cubic Co6 Te1 Y12 (space group Im-3, cubic); r2SCAN; net magnetic moment: 0.10 μB per atom
orthorhombic S5 Sn1 Tb2 (space group Pbam, orthorhombic); r2SCAN+rVV10 (remark: 4f moments left out); net magnetic moment: 0.00 μB per atom
monoclinic C1 In4 (space group P21/m, monoclinic); r2SCAN; net magnetic moment: 0.00 μB per atom
Mn(HSO4)2 (space group P21/c); r2SCAN+U; net magnetic moment: 0.00 μB per atom
LaYI5 (space group P21/m); r2SCAN+rVV10; net magnetic moment: 0.00 μB per atom
CePdGa6 (space group P4/mmm); r2SCAN (remark: the magnetic order is undecided); net magnetic moment: 0.13 μB per atom [measured: saturation moment per atom = 0.1375 μB (layered tetragonal, single crystal, in a saturating field, 2 K, SQUID magnetization)]
Fe5SiC (space group Cmc21); r2SCAN; net magnetic moment: 1.65 μB per atom
monoclinic O5 Ru1 Ta1 (space group P2/m, monoclinic); r2SCAN+rVV10; net magnetic moment: 0.00 μB per atom
orthorhombic Nb3 Rh2 V3 (space group Pmm2, orthorhombic); r2SCAN; net magnetic moment: 0.00 μB per atom
orthorhombic In1 Mo1 Nb5 Sn1 (space group Pmm2, orthorhombic); r2SCAN; net magnetic moment: 0.00 μB per atom
tetragonal Fe2 Ni9 Rh1 (space group P4/mmm, tetragonal); r2SCAN; net magnetic moment: 1.18 μB per atom
monoclinic Al1 Cr1 Se3 (space group P21/m, monoclinic), two-dimensional crystal, 2L; r2SCAN+rVV10; net magnetic moment: 0.60 μB per atom
AgPb11Sn4Te16 (space group I4/mmm); PBEsol; net magnetic moment: 0.00 μB per atom
tetragonal Co1 Zr2 (space group I4/mcm, tetragonal); r2SCAN (remark: in its own antiferromagnetic order); net magnetic moment: 0.00 μB per atom
orthorhombic Bi1 S2 Sr4 (space group Cmcm, orthorhombic); r2SCAN+rVV10; net magnetic moment: 0.00 μB per atom
orthorhombic Co1 Pt1 Rh1 W1 (space group Ama2, orthorhombic), superlattice, 1/1 stacking; r2SCAN; net magnetic moment: 0.36 μB per atom
cubic Cu1 Ni7 (space group Fm-3m, cubic), constrained to the Pd7Cu lattice; r2SCAN+rVV10; net magnetic moment: 0.68 μB per atom
rhombohedral Fe1 K2 O6 Ru1 (space group R3m, rhombohedral), -1.5% [0001] uniaxial strain, lateral dimensions fixed; HSE06; net magnetic moment: 0.20 μB per atom
orthorhombic Ge1 Li1 (space group Cmcm, orthorhombic); PBEsol; net magnetic moment: 0.00 μB per atom
tetragonal Nb1 O4 Ti1 (space group I41md, tetragonal); r2SCAN+U; net magnetic moment: 0.00 μB per atom
tetragonal As2 Cr1 Cu1 Sr1 (space group I-4m2, tetragonal); r2SCAN; net magnetic moment: 0.60 μB per atom
fcc palladium; MS2; net magnetic moment: 0.47 μB per atom
trigonal Cu1 O6 Sr1 Te1 (space group P-31m, trigonal); rSCAN; net magnetic moment: 0.06 μB per atom
monoclinic F8 Fe5 O2 (space group P21, monoclinic); r2SCAN+U; net magnetic moment: 0.00 μB per atom
FeRhO3 (space group P63/mmc); r2SCAN+U; net magnetic moment: 0.00 μB per atom
monoclinic Ir2 La3 Y1 (space group C2/m, monoclinic); r2SCAN; net magnetic moment: 0.05 μB per atom
cubic Cl3 Ga1 Gd3 (space group Pm-3m, cubic); r2SCAN+rVV10; net magnetic moment: 0.00 μB per atom
trigonal ordered VPtSe2.5Te1.5 (space group P3m1, trigonal), magnetic moments reversed on every other (0001) plane; LDA; net magnetic moment: 0.00 μB per atom
monoclinic Fe1 Os1 Si2 (space group P21, monoclinic); r2SCAN; net magnetic moment: 0.50 μB per atom
hexagonal Al3 Fe1 Ta2 (space group P63/mmc, hexagonal); r2SCAN; net magnetic moment: 0.00 μB per atom
Tl3Sc2PuTe6 (space group C2/m); r2SCAN+rVV10; net magnetic moment: 0.00 μB per atom
cubic Al2 Fe1 (space group Fd-3m, cubic); r2SCAN; net magnetic moment: 0.00 μB per atom